Q: What does r2SCAN give for tetragonal TaPt4Zn3 (P4/mmm)?
A: The unscreened free-electron (Drude) plasma energy is 5.90 eV, the smallest eigenvalue of the unscreened plasma frequency tensor is 5.76 eV, the lowest plasmon energy is 17.37 eV, the plasmonic quality factor −ε1/ε2 at 633 nm is 0.41, the solar absorptance of an opaque sample is 35 % and the visible transmittance T_vis at a film thickness of 10 nm is 24 %.

Task: estimate the r²SCAN, for the best-conducting or the mean polarisation result for La8Ti2Nb2W12O51 (P-3) (wavelength: 633, thickness: 10).
Answer: first plasmon energy Ep (best-conducting or mean polarisation) 1.96 eV

Q: What does vdW-DF2 give for monoclinic MoWFe2As4 (Pm)?
A: The DOS within ~0.2 eV of EF is 0.627 states/eV per atom, the spin polarization around the Fermi energy is -42.72 % and the max. atomic spin moment ms is 1.873 μ_B.

Q: What does LDA give for hexagonal indium(III) oxide (In2O3) (P63/mmc) (P = 4 GPa)?
A: The volume is 12.7 Å3/atom.
Experimentally, In2O3 (R-3c) at ambient pressure has a volume of 12.61 Å³/atom (diffraction).